First-principles data

Calculations on the point defect Cd(i) in CsRb2CdH5 (No. 140) (in equilibrium with the phases into which the crystal would decompose) with r2SCAN with HSE06 band edges (remark: further charges may be stable) yield a formation energy at the VBM for charge state +2 of -1.40 eV, a formation energy at the VBM for charge state +1 of 1.00 eV, a formation energy at the VBM for charge state 0 of 2.28 eV, a formation energy at the VBM for charge state -1 of 5.50 eV and a formation energy at the VBM for charge state -2 of 8.69 eV.
With HSE06 with spin-orbit coupling where it matters, at 300 K, we obtain for sulvanite-type Cu3NbTe4 a hole density-of-states effective mass (HSE06) of 0.72 m₀.
Calculations on Rb2PbHfTe4 (P2/m) with r2SCAN+rVV10 yield an electron effective mass of 0.51 m₀.
Calculations on BaSrPCl (R3m) with DFT-PBEsol yield an electron effective mass of 0.46 m₀.
Calculations on tin-119 Mössbauer spectra of RhSn (No. 198) with DFT-r2SCAN yield a δ(Sn) relative to CaSnO3 or SnO2 of 1.52 mm/s, a quadrupole splitting ΔEQ of Sn of 0.75 mm/s, a main component Vzz of the EFG tensor at Sn of -9.09 ×10²¹ V/m² and an asymmetry parameter of the electric field gradient at Sn of 0.00.
Calculations on KCdInCl4 (P21/m) with r2SCAN+rVV10 yield a main component Vzz of the EFG tensor at In of 2.21 ×10²¹ V/m², an asymmetry parameter of the electric field gradient at In of 0.86, a magnitude of the In quadrupole coupling constant of 41.2 MHz and a highest zero-field quadrupole resonance frequency of the In nuclei of 6.44 MHz.
Calculations on CsSrTiBr6 (No. 1) with r2SCAN+U+rVV10 yield a magnetization M of 0.11 μB/atom.
With DFT-r2SCAN, we obtain for Y3MgCu3 (No. 63) an Y 4d contribution to N(EF) in states per eV per Y atom of 1.25 and a Cu 3d contribution to N(EF) in states per eV per Cu atom of 0.096.
Calculations on θ-tantalum mononitride (No. 187) (at 300 K) with DFT-r2SCAN (remark: metallic, and in good metals electrons carry most of the heat; the lattice part leaves out scattering by electrons, so may be too high) yield a lattice thermal conductivity along the a axis of 1100 W m-1 K-1, a lattice thermal conductivity κl in the b direction of 1100 W m-1 K-1 and a lattice thermal conductivity along the c axis of 840 W m-1 K-1. As measured, it has a thermal conductivity of 1105 W/(m K) (along a, the total, of which electrons carry little, at room temperature, by time-domain thermoreflectance, on a single crystal) and a thermal conductivity of 928 W/(m K) (along c, the total, of which electrons carry little, at room temperature, by time-domain thermoreflectance, on a single crystal).
Calculations on Ba3Si2 (No. 65) with DFT-r2SCAN yield a distance to the convex hull of 113 meV/atom, a cohesive energy Ec of 3.46 eV per atom and a crystallographic density Dx of 4.15 g/cm³.
With DFT-r2SCAN, we obtain for HfCuAl (No. 187) a DOS at EF with SOC of 0.47 per eV per atom and an atomization energy per atom with SOC of 4.89 eV per atom.
Calculations on ScIn2SiTe2 (No. 15) (at 1 GPa) with DFT-PBEsol yield a calculated band gap of 0.00 eV.
With DFT-HSE06, we obtain for the (Mg(Zr)–Al(Zr)) defect complex in baddeleyite (zirconium dioxide) (remark: the host may rearrange around Al_Zr–Mg_Zr(+2); the host may rearrange around Al_Zr–Mg_Zr(+1)) a trap level Et − Ev (2+/+) of 0.35 eV and a trap depth Ec − Et (2+/+) of 4.86 eV.
Calculations on Rb2NaNpS4 (No. 10) with r2SCAN+rVV10 yield a barycentre of the filled part of the S 3p band referenced to the valence band edge Ev of -1.78 eV.
With DFT-HSE06, we obtain for LuSiO (No. 166) a calculated band gap of 1.29 eV.
Calculations on AsTe3 (No. 65) with r2SCAN+rVV10 yield a width of the hyperbolic frequency range of 0.00 eV and an average interband dielectric loss factor ε″ over the 800–2500 nm band of 45.
Calculations on MgTi2Co2Ir2Al (P-4m2) with DFT-r2SCAN yield a Ti 3d orbital occupancy per atom of 2.9, an occupied Ti 3d band centre relative to EF of -2.50 eV, a Co 3d orbital occupancy per atom of 7.9, an occupied Co 3d band centre relative to EF of -1.91 eV, an Ir 5d orbital occupancy per atom of 8.2 and an occupied Ir 5d band centre relative to EF of -3.31 eV.
With DFT-r2SCAN, we obtain for Ba2Pt3In5 (No. 72) a Ba 5d contribution to N(EF) in states per eV per Ba atom of 0.56, a Pt 5d contribution to N(EF) in states per eV per Pt atom of 0.26, an In 5s contribution to N(EF) in states per eV per In atom of 0.059 and an In 5p contribution to N(EF) in states per eV per In atom of 0.51.
With PBEsol+SOC, we obtain for LaIrGe3 (No. 107) a plasma energy ħω_p of 3.6 eV, a vF,rms of 0.57 ×10⁶ m/s, a logarithmic average phonon frequency ω_log of 15 meV, a coupling-weighted RMS phonon energy of 18 meV, a product λ⟨ω²⟩ of electron-phonon coupling strength and mean-square phonon energy of 95 meV² and a median phonon energy weighted by α²F(ω)/ω of 14 meV.
With r2SCAN+rVV10, we obtain for BaCoSn (No. 129) a Ba 5p orbital occupancy per atom of 6.0, an occupied Ba 5p band centre relative to EF of -13.76 eV, a Co 3d orbital occupancy per atom of 7.8, an occupied Co 3d band centre relative to EF of -2.25 eV, a Sn 5s orbital occupancy per atom of 1.6 and an occupied Sn 5s band centre relative to EF of -7.37 eV.
With DFT-r2SCAN, we obtain for fcc Ir (Fm-3m) (+1.5% biaxial strain in the (110) plane) an atomic volume of 14.6 Å³ per atom. In the lab, unstrained Ir (Fm-3m) shows a volume of 14.15 Å³/atom (diffraction).
With r2SCAN+U, we obtain for Na2Fe3Cl8 (No. 148) a K0 of 28 GPa.
Calculations on Y2Rh2Sb (No. 71) with DFT-r2SCAN yield an Y 4d orbital occupancy per atom of 2.0, an occupied Y 4d band centre relative to EF of -2.51 eV, a Rh 4d orbital occupancy per atom of 8.5, an occupied Rh 4d band centre relative to EF of -2.40 eV, a Sb 5s orbital occupancy per atom of 1.5 and an occupied Sb 5s band centre relative to EF of -10.39 eV.
With DFT-PBEsol, we obtain for the neutral point defect V(Ga) in CsGaS3 (No. 14) (40-atom cell) a total magnetization of the cell of 1 μB and a max. atomic spin moment ms of 0.277 μB.
With DFT-r2SCAN, we obtain for CrSb2 (chromium diantimonide) (No. 15) a crystallographic density Dx of 6.42 g/cm³, an energy relative to the most stable decomposition products of 163 meV/atom, a cohesive energy Ec of 2.79 eV per atom and a total density of states (TDOS) at EF of 0.34 per eV per atom. When CrSb2 (loellingite, Pnnm) is measured, the density is 7.25 g/cm³ (80 K).
With MACE-MPA-0 (machine-learned potential), we obtain for YLuNb2O8 (No. 8) a lowest zone-centre optic mode frequency (negative when imaginary) of 40.55 cm^-1.
With DFT-r2SCAN, we obtain for cubic silicon pyrophosphate (No. 205) an avg. Bader charge (Si) of 3.42 e, an avg. Bader charge (P) of 3.96 e and an avg. Bader charge (O) of -1.62 e.
With DFT (LDA), we obtain for Pt2B (No. 194) a ΔHf of -0.19 eV per atom.
With SCAN, we obtain for TiVNb2O8 (No. 71) a DOS within ~0.4 eV of EF of 0.327 states/eV per atom, a spin polarization near EF of 59.20 % and a max. atomic spin moment ms of 2.030 μB.
Calculations on the point defect Mg(Tb) in Cs3Tb2DyS6 (No. 12) (in the growth that favours it most) with r2SCAN+rVV10 with HSE06 band edges yield a formation energy with the Fermi level at midgap of 0.68 eV.
Calculations on Mn3SbO8 (No. 186) with r2SCAN+U yield a crystallographic density Dx of 5.14 g/cm³.
Calculations on ordered AuGaS0.5Se1.5 (No. 5) with DFT-PBEsol yield a crystallographic density Dx of 7.303 g/cm³, an average nearest-neighbor distance of 2.387 Å, a cell parameter a of 12.20 Å, a length of lattice vector b of 5.843 Å, a unit-cell parameter c of 5.774 Å and a β (conventional cell) of 117.6 °.